First-principles data

At the r2SCAN+rVV10 level, Ca(N2H4)2(BH4)2 (C2/m) shows a C44 of 8.5 GPa, a C55 of 10.8 GPa, a C66 of 6.5 GPa, a C15 of -2.0 GPa, a C25 of 3.6 GPa and a C35 of 0.1 GPa.

According to DFT-r2SCAN, NaMnZnIn14As16 (C2) has a total magnetic moment per atom of 0.12 μB/atom.

According to r2SCAN+rVV10, an Au(110)/PdS2(001) junction (remark: this method failed a lab check: work of separation) has a work of separation of 0.918 J/m2.

At the r2SCAN+U level, TlCoCl3 (P63/mmc) (remark: elastically unstable) shows a C11 of 42.2 GPa, a C12 of 17.4 GPa, a C13 of 9.9 GPa, a C33 of 60.5 GPa and a C44 of -1.8 GPa.

At the MACE-MPA-0 (machine-learned potential) level, Li2SnSTe2 (P3m1) shows a bulk modulus K of 25 GPa.

At the r2SCAN+D3(BJ) level, a 2D form of ZrTe3 (P21/m) (1 layer) (remark: doubtful) shows a vacuum work function of 4.98 eV.

At the DFT-r2SCAN level, Mn5Al (Cmmm) shows a log-log slope of magnetic moment versus volume of 0.63 and a modulus of hydrostatic compression of 86.7 GPa.

According to OFR2, CdInPS (R3m) has an atomic volume of 25.2 A^3/atom.

According to DFT-r2SCAN, stannite-type Cu2ZnSnS4 (at 300 K) has a κL along a of 10 W/(m K), a κ_lat (b axis) of 10 W/(m K) and a phonon thermal conductivity parallel to c of 9.4 W/(m K). Experiment gives it a thermal conductivity of 3 W/(m K) (300 K, measured total conductivity of a poor electrical conductor).

According to DFT-r2SCAN, YNi9Si3 (C2/m) has a distance between the nearest nickel and silicon atoms of 2.30 Å and a distance between the nearest yttrium and nickel atoms of 2.81 Å.

At the DFT-HSE06 level, KNbO2 (R3m) shows a calculated min. direct gap of 2.37 eV and a calculated band-gap energy (incl. SOC) of 1.99 eV.

At the DFT-r2SCAN level, Cu2ZnGeTe2S2 (C2) shows a C11 of 107 GPa, a C12 of 54.1 GPa, a C13 of 40.0 GPa, a C22 of 91.4 GPa, a C23 of 52.4 GPa and a C33 of 105 GPa.